First-principles data

[DFT-HSE06] monoclinic KLaTiO₄ (P2₁/m, monoclinic): calculated energy gap = 5.37 eV [expt.: KLaTiO4 (P4/nmm): band gap = 4.09 eV (powder)]
[LAK] B3 BeTe: calculated E_g^dir = 4.075 eV [expt.: smallest direct gap = 4.1 eV (zinc blende, 300 K, optical reflection)]
[DFT-r2SCAN] V4Os2BeSi (P1): net magnetization = 0.00 μB/atom
[HSEsol] tetragonal Li₂SrSiS₄ (I4̄2m, tetragonal): calculated direct band gap = 3.63 eV, theoretical density = 2.70 g/cm^3, energy above the convex hull of competing phases = -31 meV/atom [expt.: band gap = 3.94 eV (powder, 295 K, diffuse reflectance), density = 2.661 g/cm³ (tetragonal, X-ray density)]
[PET-OMAD-S+D3(BJ) (machine-learned potential)] CdZnS2 (P-4m2), +2.4% biaxial strain in the (001) plane, other dimensions held (remark: without LO-TO splitting): highest optical phonon frequency at Γ = 295 cm^-1
[r2SCAN+rVV10] triclinic Bi₄Re₂O₁₃ (P1̄, triclinic): volume = 15.3 Å3/atom
[DFT-r2SCAN] tetragonal V₂MoSi (P4₂/mmc, tetragonal): theoretical density = 6.99 g/cm^3, energy above the convex hull of competing phases = 22 meV/atom, cohesive energy of the solid = 5.40 eV per atom, Fermi-level density of states = 0.46 per eV per atom
[CHGNet 0.3.0 (machine-learned potential)] ScAu2 (I4/mmm): single-crystal elastic constant C44 = 8.27 GPa, Voigt-Reuss-Hill Poisson ratio ν_VRH = 0.445
[DFT-r2SCAN] cubic RuPI (P2₁3, cubic): net magnetization = 0.00 μB/atom
[DFT-PBEsol] PtS (P42/mmc): lowest optical phonon frequency at Γ (imaginary shown as negative) = 107.2 cm^-1, average lattice thermal conductivity at 300 K = 56.28 W m-1 K-1, κ_L perpendicular to c at 300 K = 56.40 W m-1 K-1, lattice thermal conductivity parallel to c (300 K) = 56.03 W m-1 K-1, mean κ_lat of the monoisotopic crystal at T = 300 K = 58.35 W m-1 K-1
[DFT-r2SCAN] orthorhombic PbTi₂SnO₆ (Pmm2, orthorhombic): net magnetization = 0.00 μB/atom
[DFT (LDA)] rhombohedral NaAs₃ (R3̄m, rhombohedral) (remark: doubtful: the cell is unstable against strain in DFT): single-crystal elastic constant C11 = 9.72 GPa, single-crystal elastic constant C12 = 32.17 GPa, single-crystal elastic constant C13 = 17.72 GPa, single-crystal elastic constant C33 = 35.64 GPa, single-crystal elastic constant C44 = 1.02 GPa
[DFT (LDA)] MnS2, sheet, two layers, parallel, S over Mn: near-Fermi-level density of states (DOS, window half-width ≈ 0.2 eV) = 0.523 states/eV per atom, degree of spin polarisation around E_F = -17.65 %, maximum spin magnetic moment on a single atom = 2.602 μ_B
[GFN1-xTB (tight binding)] tetragonal Sn₂GeSi (P4̄m2, tetragonal), (001) in-plane biaxial strain of +1.2%: volume = 28.2 Å3/atom
[DFT-r2SCAN] cubic Re₆Co₁₆Si₇ (Fm3̄m, cubic): theoretical density = 11.33 g/cm^3, cohesive energy of the solid = 5.45 eV per atom, Fermi-level density of states = 1.103 per eV per atom
[DFT-PBEsol] cubic YPt₂In (Fm3̄m, cubic): formation enthalpy = -0.89 eV per atom